Calculations on CoMnTc₂O₆ [R3] with r2SCAN+U yield a net magnetization of 0.20 μB/atom.

With PET-MAD-S 1.6 (machine-learned potential), we obtain for the (112̄0) VTaC₂ surface [R3̄m] (film 7.7 angstroms in thickness) a surface energy γ of 3.56 J/m^2.

Calculations on rock-salt KCl [Fm-3m] with GGA-PBEsol yield a B_0 of 19 GPa. Experimentally, it has a bulk modulus of 17 GPa (300 K, isothermal).

With LDA, we obtain for a free-standing 2D crystal of ordered CuS₀.₅Te₀.₅ [P4mm] (2 ML) a cleavage energy E_cl of 0.73 J/m^2.

With GGA-PBEsol, we obtain for lithium fluoride (uniaxial strain ∥ [001]: +1%) (remark: without LO-TO splitting) a maximum zone-center phonon frequency (no LO-TO splitting) of 323 1/cm. When unstrained LiF (Fm-3m) is measured, the highest zone-centre phonon is 305.2 cm⁻¹.

Calculations on CsMn₃CdAs₃ [P222₁] with r²SCAN yield a density of 5.27 g/cm³, an energy above the convex hull of competing phases of 17 meV per atom and an atomisation energy per atom of 3.02 eV atom⁻¹.

Calculations on Al substituting for Si in CoNi3Si8 [Pm-3m] (12.5% Al) with LDA (remark: doubtful) yield a D(E) averaged from about 0.4 eV below to about 0.4 eV above E_F of 0.220 states/eV per atom.

With r²SCAN, we obtain for gamma-copper monoiodide [F4̄3m] (remark: without LO-TO splitting) a maximum zone-center phonon frequency (no LO-TO splitting) of 130 1/cm. Measurements on it find a highest zone-centre phonon of 133.3 cm⁻¹ (zinc blende (gamma), single crystal, 10 K, first-order Raman scattering).